Measured properties

formula & method & unit-cell volume [Å³] \\
\hline
Co2HfSn (Heusler, Fm-3m, 16 atoms per cell) & experiment & 241.5 \\
C4H8N3O3S (P-1, 38 atoms per cell, 296 K, diffraction) & experiment & 359.9 \\
Ni2P (Fe2P type, P-62m, Z = 3) & experiment & 99.88 \\
CaH4C2S2N2O2 (Pnma, Z = 4, diffraction) & experiment & 735.4 \\
GaCuSe2 (I-42d, 16 atoms per cell, 293 K, X-ray diffraction) & experiment & 348.1 \\
ScB2 (P6/mmm, 3 atoms per cell, single crystal, 213 K, single-crystal X-ray diffraction) & experiment & 30 \\
MgAl2O4 (spinel, Fd-3m, Z = 8, quenched from 1473 K, X-ray diffraction) & experiment & 528.1 \\
BaCa2MgSi2O8 (P-3, 14 atoms per cell, powder, X-ray and neutron Rietveld) & experiment & 173.3 \\
Ag3Te2Au (I4132, 48 atoms per cell, diffraction) & experiment & 1122 \\
CaGeN2 (chalcopyrite, I-42d, 16 atoms per cell) & experiment & 210.6 \\
KMgF3 (Pm-3m, 5 atoms per cell, diffraction) & experiment & 63.33 \\
Pt (Fm-3m, 4 atoms per cell, diffraction) & experiment & 60.38 \\
K2B2Se7 (C2/c, Z = 4, diffraction) & experiment & 1136 \\
AsH6C6BrO3 (P21/c, Z = 4, 200 K, diffraction) & experiment & 802.2 \\
PrVO4 (zircon, I41/amd, 24 atoms per cell, 300 K, neutron powder diffraction) & experiment & 350.6 \\
TbFeO3 (orthorhombic perovskite, Pnma, Z = 4, single crystal, 300 K, Pbnm setting, x-ray diffraction) & experiment & 228.3 \\
C12H7FO3 (P-1, Z = 2, 120 K, diffraction) & experiment & 452.4 \\